Experiment gives CaPtAs (I41md) a Debye temperature of 260 K (tetragonal noncentrosymmetric CaPtAs type, single crystal, calorimetric, low-temperature specific heat). With r²SCAN, we obtain for CaPtAs (I41md) (remark: metallic, and in good metals electrons carry most of the heat) a Pugh's ratio B/G of 2.78, a compressional wave velocity of 4.17 km/s, a sound velocity v$_T$ (shear mode) of 2.06 km/s, an average speed of sound of 2.31 km/s, a Debye temp. of 247 K and a κ$_{ph}$,min of 0.60 W/mK.
Calculations on tetragonal indium monoselenide (I4/m, No. 87) with G0W0 from r2SCAN (with r2SCAN's spin-orbit coupling added) yield a calculated spin-orbit-corrected G0W0 minimum direct gap of 2.33 eV and a calculated minimum direct gap minus fundamental gap from G0W0 with spin-orbit coupling of 0.04 eV.
Calculations on the interface of In$_{0.3125}$Al$_{0.6875}$As$_{0.125}$Sb$_{0.875}$ with AlAs$_{0.4375}$Sb$_{0.5625}$ (substrate: InAs(001)) with HSE06+SOC yield a VBM of In$_{0.3125}$Al$_{0.6875}$As$_{0.125}$Sb$_{0.875}$ relative to AlAs$_{0.4375}$Sb$_{0.5625}$ of 0.343 eV, a calculated band gap of In$_{0.3125}$Al$_{0.6875}$As$_{0.125}$Sb$_{0.875}$ of 1.295 eV and a calculated band gap of AlAs$_{0.4375}$Sb$_{0.5625}$ of 1.336 eV.
With HSE06+SOC, we obtain for holes in Mg2SnSiP4 (I-4) a maximum power factor per unit relaxation time (PF/τ) at 300 K of 22 ×10¹⁰ W/(m K² s), a maximum power factor per unit relaxation time (PF/τ) at 600 K of 59 ×10¹⁰ W/(m K² s) and a maximum power factor per unit relaxation time (PF/τ) at 900 K of 79 ×10¹⁰ W/(m K² s).
Calculations on orthorhombic scandium disilicide (Cmcm, No. 63) with r²SCAN (remark: metallic, and in good metals electrons carry most of the heat) yield an electronic thermal conductivity from the Wiedemann–Franz law at 300 K of 43 W/mK, a Pugh's ratio B/G of 1.26, a compressional wave velocity of 7.61 km/s, a sound velocity v$_T$ (shear mode) of 4.73 km/s, an average speed of sound of 5.21 km/s, a Debye temp. of 605 K and a κ$_{ph}$,min of 1.4 W/mK.
With r2SCAN+U+rVV10, we obtain for CaCu2MnTc4O12 (Immm) a magnetisation with non-collinear order allowed of 0.14 T and a m$_{net}$ per magnetic atom (spins free to rotate) of 0.35 Bohr magnetons.
Calculations on monoclinic ordered Sr$_{0.2}$Ca$_{0.8}$O (C2/m, No. 12) with r²SCAN yield a vibrational Helmholtz free energy at 50 K of 51 meV/atom, a vibrational Helmholtz free energy at 100 K of 50 meV/atom, a vibrational Helmholtz free energy at 200 K of 41 meV/atom, a vibrational Helmholtz free energy at 298 K of 23 meV/atom, a vibrational Helmholtz free energy at 600 K of -72 meV/atom and a vibrational Helmholtz free energy at 1000 K of -255 meV/atom.
Calculations on tetragonal Y$_3$RuAg$_2$ (P4/mmm, No. 123) with r²SCAN (remark: metallic, and in good metals electrons carry most of the heat) yield a Pugh's ratio B/G of 2.37, a compressional wave velocity of 4.25 km/s, a sound velocity v$_T$ (shear mode) of 2.21 km/s, an average speed of sound of 2.47 km/s, a Debye temp. of 261 K and a κ$_{ph}$,min of 0.61 W/mK.
With GGA-PBEsol, we obtain for tetragonal CsSrBi (P4/nmm, No. 129) a CBM effective mass of 0.16 mₑ.
With r²SCAN, we obtain for orthorhombic Y$_4$Cu$_3$Ag (Pmmm, No. 47) a ρ × λ (worst axis) of 13.4 ×10⁻¹⁶ Ω m².
Calculations on K2Rh3S4 (Fmmm) with r²SCAN yield a conduction-band density-of-states effective mass of 9.6 mₑ, an effective density of states in the conduction band at 300 K of 7.5e+20 cm^-3, an energy separation to the next conduction band of the same spin of 0.09 eV, a m$_h$* of 2.1 mₑ, a hole density-of-states effective mass of 3.5 mₑ and a VB effective density of states at 300 K of 1.6e+20 cm^-3.
Calculations on CaSmCuO3Cl (P4/nmm) with r2SCAN and HSE06 yield an ε$_∞$ of 4.15, an ionic contribution to the dielectric constant of 9.93, a refraction index of 2.04, a birefringence Δn of 0.188, a normal-incidence reflectance below the band gap of 0.117 and a high-frequency polarizability α$_∞$ of 12.5 Å³ per formula unit.